1. InGa3N4 [P-4m2, no. 115], +1.5% uniaxial strain parallel to [100]: SCAN0 calculated smallest direct gap 2.860 eV [experiment: In0.25Ga0.75N (alloy, wurtzite, P63mc): band gap 2.71 eV (film, spectroscopic ellipsometry)]
2. K2Zr2O5 [C2/m, no. 12]: B3LYP calculated smallest direct gap 5.601 eV, median energy of the optical transitions 10.39 eV
3. RbNaMgO2, (001) slab, thickness ≈ 9 Å, indices referred to the ordered cell, Tl substituted for the outermost Rb: HSEsol+SOC calculated smallest direct gap 3.189 eV
4. Ba2TeSe [P4/mmm, no. 123]: DFT-PBEsol calculated smallest direct gap 0.754 eV
5. MgCd5S4Te2 [P3m1, no. 156]: DFT-r2SCAN calculated smallest direct gap 0.356 eV
6. AgSbS2 [Pnma], (100) surface, 12.4 Å film: DFT-PBEsol calculated smallest direct gap 0.630 eV [experiment: bulk AgSbS2 (miargyrite, monoclinic, Cc): band gap 1.72 eV (powder, diffuse reflectance spectroscopy)]
7. SrCaBiBr [R3m, no. 160]: DSH calculated smallest direct gap 1.288 eV
8. C16H4Cl4N4 [P-1], +1% biaxial strain in the (010) plane, other dimensions held: PBEsol0 calculated smallest direct gap 2.993 eV